Computed values

1. KSb4F13 in I4/m: r2SCAN+rVV10 electron mass (in the ab plane) 2.6 m_e, electron mass (along c) 1.0 m_e
2. Ni3MgSi2 in P6/mmm: DFT (r2SCAN) field gradient Vzz (Mg) 0.14 ×10²¹ V/m², field gradient's asymmetry (Mg) 0.00, quadrupole coupling size (Mg) 0.696 MHz, highest NQR line (Mg) 0.209 MHz, field gradient Vzz (Ni) 3.69 ×10²¹ V/m², field gradient's asymmetry (Ni) 0.05
3. AlHgSeI in P3m1, using the HgAlTeI cell parameters: hybrid DFT (HSE06) computed smallest direct gap 1.434 eV
4. 16H polytype of cadmium(II) iodide in P6_3mc, two-dimensional (2D) nanosheet, N = 3 layers: r2SCAN+D3(BJ) cleavage energy 0.20 J/m²
5. In3Pt2NiMg3 in P-62m: DFT (r2SCAN) (remark: metallic, and in good metals electrons carry most of the heat) bulk over shear modulus 2.62, longitudinal sound speed 4.00 km/s, transverse sound speed 2.01 km/s, mean sound speed 2.26 km/s, Debye temperature 257 K, minimum lattice thermal conductivity 0.65 W/(m K)
6. Zr8N2O in C2/m, (010) surface, 11.5 Å film: MACE-MPA-0 (machine-learned potential) surface energy 1.88 J/m²
7. La2LiRbS4 in Cmcm: r2SCAN+rVV10 field gradient Vzz (Rb) -1.47 ×10²¹ V/m², field gradient's asymmetry (Rb) 0.65, quadrupole coupling size (Rb) 4.73 MHz, highest NQR line (Rb) 2.53 MHz, field gradient Vzz (Li) -0.058 ×10²¹ V/m², field gradient's asymmetry (Li) 0.10
8. BeAgPO4 in I-4: DFT (r2SCAN) hole mass (in the ab plane) 5.0 m_e, hole mass (along c) 12 m_e
9. Ni4Sc7Y3 in C2/m: DFT (r2SCAN) colour CIELAB (L*) 77, colour CIELAB (a*) 0.00, colour CIELAB (b*) 3, colour CIELAB (C*) 3
10. NiLaPN in P4/nmm: DFT (r2SCAN) bulk modulus 158 GPa
11. Pt3Pd2Rh in P4/mmm: DFT (r2SCAN) states at Fermi level with spin-orbit coupling 1.52 per eV per atom
12. ZnCd2CaTe4 in R3m: PET-MAD-S 1.6 (machine-learned potential) (remark: without LO-TO splitting) highest zone-center phonon 225 cm⁻¹
13. C15H18N2O5 in P-1: r2SCAN+rVV10 hole mass (along a) 8.1 m_e
14. SnAg3 in P6_3/mmc: DFT (PBEsol) volume 18.2 Å³ per atom; vs experiment: SnAg3 (Pmmn): volume 18.49 Å³/atom (diffraction)
15. Co2CsS2(101) in I4/mmm, 3.6 Å slab: DFT (PBEsol) work function 4.05 eV
16. Ga4Au5Ca2 in Fmmm: DFT (r2SCAN) plasma frequency 4.41 eV, rms Fermi velocity 6.70 ×10⁵ m/s, resistivity times mean free path 18.1 ×10⁻¹⁶ Ω m², lowest plasma frequency 3.80 eV, highest plasma frequency 5.10 eV, resistivity times mean free path along best axis 14.5 ×10⁻¹⁶ Ω m²
17. Ba2VO4 in I4/mmm, (001) surface, 19.9 Å film: PBEsol+U+SOC surface ionization energy 1.96 eV
18. Cr2K4O7 in C2: r2SCAN+U other spins edge below the valence band top 2.23 eV, other spins edge above the conduction band bottom 0.81 eV
19. TmNaSe2 in R-3m: SevenNet-l3i5 (machine-learned potential) formation energy -1.70 eV per atom
20. MnKO2 in P2_1/m: hybrid DFT (HSE06) computed band gap 3.92 eV
21. Ga2Ir2Gd in I4/mmm: DFT (PBEsol) lowest optical phonon at the zone centre (negative if imaginary) 75.86 cm⁻¹
22. Cr2Na3H9 in P-3m1: r2SCAN shifted to the HSE06 gap refractive index at long wavelengths 1.81, electronic permittivity 3.29, refractive index at 589 nm 1.86, birefringence at long wavelengths 0.022, birefringence at 589 nm 0.026, Abbe number 25
23. orthorhombic yttrium trifluoride, diffusion of interstitial S, q=-2: DFT (r2SCAN) migration barrier (within the (1 0 0) plane) 1.15 eV, upper bound on the migration barrier (in all three dimensions) 1.24 eV
24. Rb3Ag2NiF9 in P-3m1: r2SCAN+U spin polarisation at Fermi level -100 %